r2SCAN+U run on Cs2MnZr3O8 [R3m] finished: E_hull = 42 meV per atom, volumetric mass density = 4.57 g/cm^3
r2SCAN+rVV10 run on amorphous Zr0.67Si0.33O2 (remark: a learned potential made the glass; this method failed its lab check; its conductivities tend to be low) finished: thermal conductivity at 600 K from Allen-Feldman theory = 1.00 W m-1 K-1
r²SCAN run on Nb [P-1, No. 2] finished: V/N = 18.6 Å³ per atom; vs experiment: Nb (Im-3m): volume 17.98 Å³/atom (diffraction)
r²SCAN run on Bi2Ti3(PO4)6 [R3, No. 146] finished: calculated lowest direct energy gap with spin–orbit effects = 2.97 eV
r²SCAN run on Y6NiSn2 [P-62m, No. 189], 119Sn Mössbauer effect finished: isomer shift at Sn nuclei (CaSnO3 or SnO2 standard) = 1.81 mm/s, QS(Sn) = -0.85 mm/s, Vzz(Sn) = 10.2 ×10²¹ V/m², Sn-site field-gradient asymmetry parameter = 0.00
r²SCAN run on Ca2Ge7O16 [P-4b2], at 600 K finished: phonon frequency below which 50% of the heat is carried = 85 cm^-1, phonon frequency below which 90% of the heat is carried = 319 cm^-1
r2SCAN+U run on K4NaPu3O12 [C2/m, No. 12] finished: spin splitting between the valence band edges = 0.69 eV, energy of the other spin channel's band edge above the conduction band minimum = 0.34 eV
r²SCAN run on amorphous Al0.9B0.1N1 on GaN (remark: a learned potential made the glass) finished: gate dielectric density = 2.80 g/cm^3, gate dielectric optical permittivity ε_opt = 4.14